Computed values

Formula	Space group	System	Method	Result	expt.
tetragonal PtHg2	P4/mmm, No. 123	-	PET-OMAD-S (machine-learned potential)	lowest optical phonon at the zone centre (negative if imaginary) 48.59 cm⁻¹; mean linear thermal expansion coefficient at 300 K 9.807 10⁻⁶/K; thermal expansion coefficient across the c axis at 300 K 13.57 10⁻⁶/K; thermal expansion coefficient along the c axis at 300 K 2.287 10⁻⁶/K; mean Grüneisen parameter at 300 K 1.514; heat capacity at constant pressure at 300 K 74.46 J/(mol K)	-
tetragonal TaIrCo2	P4/mmm, No. 123	-	PBEsol	lowest optical phonon at the zone centre (negative if imaginary) 127.0 cm⁻¹; mean linear thermal expansion coefficient at 300 K 7.035 10⁻⁶/K; mean Grüneisen parameter at 300 K 2.011; heat capacity at constant pressure at 300 K 96.80 J/(mol K); entropy at 298.15 K 123.32 J/(mol K)	-
Cu3Au-type Pt3Sn	-	at 9 GPa	PET-OMAD-S (machine-learned potential)	lowest optical phonon at the zone centre (negative if imaginary) 104.6 cm⁻¹; mean linear thermal expansion coefficient at 300 K 11.45 10⁻⁶/K; mean Grüneisen parameter at 300 K 3.327; heat capacity at constant pressure at 300 K 99.88 J/(mol K); entropy at 298.15 K 160.76 J/(mol K)	-
tetragonal Ga2AlSb3	I-4m2, No. 119	-	PBEsol	lowest optical phonon at the zone centre (negative if imaginary) 49.31 cm⁻¹; mean linear thermal expansion coefficient at 300 K 5.690 10⁻⁶/K; mean Grüneisen parameter at 300 K 0.663; heat capacity at constant pressure at 300 K 141.24 J/(mol K); entropy at 298.15 K 221.82 J/(mol K)	-
Heusler ScNi2In	-	-	PET-OMAD-S (machine-learned potential)	lowest optical phonon at the zone centre (negative if imaginary) 118.2 cm⁻¹; mean linear thermal expansion coefficient at 300 K 13.93 10⁻⁶/K; mean Grüneisen parameter at 300 K 2.011; heat capacity at constant pressure at 300 K 97.04 J/(mol K); entropy at 298.15 K 137.84 J/(mol K)	-
MoPt2	Immm	-	PBEsol	lowest optical phonon at the zone centre (negative if imaginary) 110.8 cm⁻¹; mean linear thermal expansion coefficient at 300 K 7.582 10⁻⁶/K; mean Grüneisen parameter at 300 K 2.587; heat capacity at constant pressure at 300 K 73.98 J/(mol K); entropy at 298.15 K 105.57 J/(mol K)	-
MgAgSn	F-43m	-	PBEsol	lowest optical phonon at the zone centre (negative if imaginary) 141.2 cm⁻¹; mean linear thermal expansion coefficient at 300 K 16.27 10⁻⁶/K; mean Grüneisen parameter at 300 K 1.749; heat capacity at constant pressure at 300 K 74.46 J/(mol K); entropy at 298.15 K 116.67 J/(mol K)	-
Li2RhGa	F-43m	-	PBEsol	lowest optical phonon at the zone centre (negative if imaginary) 183.9 cm⁻¹; mean linear thermal expansion coefficient at 300 K 14.38 10⁻⁶/K; mean Grüneisen parameter at 300 K 1.420; heat capacity at constant pressure at 300 K 88.28 J/(mol K); entropy at 298.15 K 103.52 J/(mol K)	-
cubic WGe2Ru	Fm-3m, No. 225	-	PET-OMAD-S (machine-learned potential)	lowest optical phonon at the zone centre (negative if imaginary) 112.8 cm⁻¹; mean linear thermal expansion coefficient at 300 K 11.57 10⁻⁶/K; mean Grüneisen parameter at 300 K 2.741; heat capacity at constant pressure at 300 K 98.12 J/(mol K); entropy at 298.15 K 146.04 J/(mol K)	-
NiAs-type SnCu	-	-	PBEsol	lowest optical phonon at the zone centre (negative if imaginary) 115.1 cm⁻¹; mean linear thermal expansion coefficient at 300 K 15.71 10⁻⁶/K; thermal expansion coefficient across the c axis at 300 K 15.71 10⁻⁶/K; thermal expansion coefficient along the c axis at 300 K 15.72 10⁻⁶/K; mean Grüneisen parameter at 300 K 1.966; heat capacity at constant pressure at 300 K 49.88 J/(mol K)	-
beta-SrCN2	R-3m	-	PBEsol	lowest optical phonon at the zone centre (negative if imaginary) 202.9 cm⁻¹; mean linear thermal expansion coefficient at 300 K 8.116 10⁻⁶/K; thermal expansion coefficient across the c axis at 300 K 12.91 10⁻⁶/K; thermal expansion coefficient along the c axis at 300 K -1.465 10⁻⁶/K; mean Grüneisen parameter at 300 K 0.842; heat capacity at constant pressure at 300 K 70.88 J/(mol K)	-
monoclinic TaAs2	C2/m, No. 12	-	PET-OMAD-S (machine-learned potential)	lowest optical phonon at the zone centre (negative if imaginary) 121.5 cm⁻¹; mean linear thermal expansion coefficient at 300 K 6.828 10⁻⁶/K; mean Grüneisen parameter at 300 K 1.239; heat capacity at constant pressure at 300 K 70.83 J/(mol K); entropy at 298.15 K 94.29 J/(mol K)	-
AlB2-type HfB2	P6/mmm	-	PBEsol	lowest optical phonon at the zone centre (negative if imaginary) 452.0 cm⁻¹; mean linear thermal expansion coefficient at 300 K 4.696 10⁻⁶/K; thermal expansion coefficient across the c axis at 300 K 3.965 10⁻⁶/K; thermal expansion coefficient along the c axis at 300 K 6.158 10⁻⁶/K; mean Grüneisen parameter at 300 K 1.368; heat capacity at constant pressure at 300 K 48.30 J/(mol K)	linear thermal expansion coefficient 5.7 10⁻⁶/K, linear thermal expansion coefficient 6.39 10⁻⁶/K (polycrystal, in the basal plane, 298 to 1023 K, high-temperature X-ray diffraction), linear thermal expansion coefficient 6.81 10⁻⁶/K (polycrystal, along c, 298 to 1023 K, high-temperature X-ray diffraction), heat capacity 49.45 J/(mol K) (298 K)
defect chalcopyrite HgAl2Se4	I-4	-	PBEsol	lowest optical phonon at the zone centre (negative if imaginary) 50.06 cm⁻¹; mean linear thermal expansion coefficient at 300 K 8.279 10⁻⁶/K; mean Grüneisen parameter at 300 K 0.602; heat capacity at constant pressure at 300 K 161.77 J/(mol K); entropy at 298.15 K 256.20 J/(mol K)	-
AlB2-type VB2	-	-	PBEsol	lowest optical phonon at the zone centre (negative if imaginary) 483.3 cm⁻¹; mean linear thermal expansion coefficient at 300 K 5.368 10⁻⁶/K; thermal expansion coefficient across the c axis at 300 K 3.429 10⁻⁶/K; thermal expansion coefficient along the c axis at 300 K 9.246 10⁻⁶/K; mean Grüneisen parameter at 300 K 1.461; heat capacity at constant pressure at 300 K 45.54 J/(mol K)	linear thermal expansion coefficient 7.6 10⁻⁶/K, linear thermal expansion coefficient 4.7 10⁻⁶/K (in the basal plane, 300 K, high-temperature X-ray powder diffraction), heat capacity 48.6 J/(mol K) (hexagonal)
cubic YAg2Al	Fm-3m, No. 225	-	PET-OMAD-S (machine-learned potential)	lowest optical phonon at the zone centre (negative if imaginary) 90.06 cm⁻¹; mean linear thermal expansion coefficient at 300 K 19.20 10⁻⁶/K; mean Grüneisen parameter at 300 K 2.390; heat capacity at constant pressure at 300 K 100.04 J/(mol K); entropy at 298.15 K 168.08 J/(mol K)	-
rhombohedral ordered In0.25Al0.75Sb	R3m, No. 160	-	PBEsol	lowest optical phonon at the zone centre (negative if imaginary) 32.06 cm⁻¹; mean linear thermal expansion coefficient at 300 K 4.396 10⁻⁶/K; mean Grüneisen parameter at 300 K 0.531; heat capacity at constant pressure at 300 K 46.46 J/(mol K); entropy at 298.15 K 71.70 J/(mol K)	-
fluorite-type CuAl2	-	-	PBEsol	lowest optical phonon at the zone centre (negative if imaginary) 268.1 cm⁻¹; mean linear thermal expansion coefficient at 300 K 11.53 10⁻⁶/K; mean Grüneisen parameter at 300 K 1.530; heat capacity at constant pressure at 300 K 68.79 J/(mol K); entropy at 298.15 K 75.84 J/(mol K)	CuAl2 (I4/mcm): linear thermal expansion coefficient 16.1 10⁻⁶/K, heat capacity 73.56 J/(mol K) (290 to 373 K, mean over 17-100 C)
antifluorite Li2Se	-	-	PBEsol	lowest optical phonon at the zone centre (negative if imaginary) 288.0 cm⁻¹; mean linear thermal expansion coefficient at 300 K 23.33 10⁻⁶/K; mean Grüneisen parameter at 300 K 1.207; heat capacity at constant pressure at 300 K 66.75 J/(mol K); entropy at 298.15 K 75.00 J/(mol K)	heat capacity 71.47 J/(mol K) (298.15 K), standard entropy 71.2 J/(mol K) (298 K)
CaZn2As2	P-3m1	-	PBEsol	lowest optical phonon at the zone centre (negative if imaginary) 60.96 cm⁻¹; mean linear thermal expansion coefficient at 300 K 14.11 10⁻⁶/K; thermal expansion coefficient across the c axis at 300 K 11.82 10⁻⁶/K; thermal expansion coefficient along the c axis at 300 K 18.68 10⁻⁶/K; mean Grüneisen parameter at 300 K 1.402; heat capacity at constant pressure at 300 K 121.00 J/(mol K)	-
rhombohedral ordered Ta0.5Nb0.5C	R-3m, No. 166	-	PET-OMAD-S (machine-learned potential)	lowest optical phonon at the zone centre (negative if imaginary) 97.62 cm⁻¹; mean linear thermal expansion coefficient at 300 K 6.896 10⁻⁶/K; thermal expansion coefficient across the c axis at 300 K 7.928 10⁻⁶/K; thermal expansion coefficient along the c axis at 300 K 4.832 10⁻⁶/K; mean Grüneisen parameter at 300 K 2.127; heat capacity at constant pressure at 300 K 37.82 J/(mol K)	-
monoclinic YTaS4	P2/c, No. 13	-	PET-OMAD-S (machine-learned potential)	lowest optical phonon at the zone centre (negative if imaginary) 76.32 cm⁻¹; mean linear thermal expansion coefficient at 300 K 8.836 10⁻⁶/K; mean Grüneisen parameter at 300 K 1.134; heat capacity at constant pressure at 300 K 136.98 J/(mol K); entropy at 298.15 K 181.44 J/(mol K)	-
parascandolaite (KMgF3)	-	-	PBE	lowest optical phonon at the zone centre (negative if imaginary) 139.8 cm⁻¹; mean linear thermal expansion coefficient at 300 K 19.60 10⁻⁶/K; mean Grüneisen parameter at 300 K 1.441; heat capacity at constant pressure at 300 K 112.00 J/(mol K); entropy at 298.15 K 127.45 J/(mol K)	Grüneisen parameter 1.6
cubic Laves phase ScNi2	-	-	PBEsol	lowest optical phonon at the zone centre (negative if imaginary) 110.9 cm⁻¹; mean linear thermal expansion coefficient at 300 K 10.88 10⁻⁶/K; mean Grüneisen parameter at 300 K 1.728; heat capacity at constant pressure at 300 K 72.06 J/(mol K); entropy at 298.15 K 89.55 J/(mol K)	-
tetragonal WNbSi4	P4/mmm, No. 123	-	PET-OMAD-S (machine-learned potential)	lowest optical phonon at the zone centre (negative if imaginary) 141.8 cm⁻¹; mean linear thermal expansion coefficient at 300 K 7.881 10⁻⁶/K; thermal expansion coefficient across the c axis at 300 K 7.875 10⁻⁶/K; thermal expansion coefficient along the c axis at 300 K 7.895 10⁻⁶/K; mean Grüneisen parameter at 300 K 1.673; heat capacity at constant pressure at 300 K 132.60 J/(mol K)	-
tetragonal Hf2Ge	I4/mcm, No. 140	-	PBEsol	lowest optical phonon at the zone centre (negative if imaginary) 94.69 cm⁻¹; mean linear thermal expansion coefficient at 300 K 7.587 10⁻⁶/K; thermal expansion coefficient across the c axis at 300 K 6.692 10⁻⁶/K; thermal expansion coefficient along the c axis at 300 K 9.378 10⁻⁶/K; mean Grüneisen parameter at 300 K 1.540; heat capacity at constant pressure at 300 K 73.02 J/(mol K)	-
2H-CuInO2	-	-	PBEsol	lowest optical phonon at the zone centre (negative if imaginary) 36.91 cm⁻¹; mean linear thermal expansion coefficient at 300 K 3.692 10⁻⁶/K; thermal expansion coefficient across the c axis at 300 K 4.512 10⁻⁶/K; mean Grüneisen parameter at 300 K 0.571; heat capacity at constant pressure at 300 K 80.88 J/(mol K); entropy at 298.15 K 98.72 J/(mol K)	-
cubic Li2AuGa	F-43m, No. 216	-	PET-OMAD-S (machine-learned potential)	lowest optical phonon at the zone centre (negative if imaginary) 133.8 cm⁻¹; mean linear thermal expansion coefficient at 300 K 21.72 10⁻⁶/K; mean Grüneisen parameter at 300 K 1.719; heat capacity at constant pressure at 300 K 91.88 J/(mol K); entropy at 298.15 K 123.28 J/(mol K)	-
trigonal B3AlP4	P3m1, No. 156	-	PET-OMAD-S (machine-learned potential)	lowest optical phonon at the zone centre (negative if imaginary) 97.88 cm⁻¹; mean linear thermal expansion coefficient at 300 K 0.626 10⁻⁶/K; mean Grüneisen parameter at 300 K 0.112; heat capacity at constant pressure at 300 K 135.60 J/(mol K); entropy at 298.15 K 120.56 J/(mol K)	-
trigonal Pb3Se2Te	P-3m1, No. 164	-	PBEsol	lowest optical phonon at the zone centre (negative if imaginary) 44.39 cm⁻¹; mean linear thermal expansion coefficient at 300 K 18.56 10⁻⁶/K; thermal expansion coefficient across the c axis at 300 K 18.84 10⁻⁶/K; thermal expansion coefficient along the c axis at 300 K 17.99 10⁻⁶/K; mean Grüneisen parameter at 300 K 2.068; heat capacity at constant pressure at 300 K 152.76 J/(mol K)	-
CaF2	Fm-3m	-	LDA	lowest optical phonon at the zone centre (negative if imaginary) 278.9 cm⁻¹; mean linear thermal expansion coefficient at 300 K 15.85 10⁻⁶/K; mean Grüneisen parameter at 300 K 1.707; heat capacity at constant pressure at 300 K 66.15 J/(mol K); entropy at 298.15 K 64.92 J/(mol K)	linear thermal expansion coefficient 19 10⁻⁶/K (293 K), Grüneisen parameter 1.7 (fluorite), heat capacity 66.9 J/(mol K) (fluorite, single crystal, 296.5 K), standard entropy 68.9 J/(mol K) (fluorite, 298.15 K)
full-Heusler LuPd2Sn	-	-	PBEsol	lowest optical phonon at the zone centre (negative if imaginary) 78.54 cm⁻¹; mean linear thermal expansion coefficient at 300 K 15.96 10⁻⁶/K; mean Grüneisen parameter at 300 K 2.816; heat capacity at constant pressure at 300 K 102.84 J/(mol K); entropy at 298.15 K 183.80 J/(mol K)	-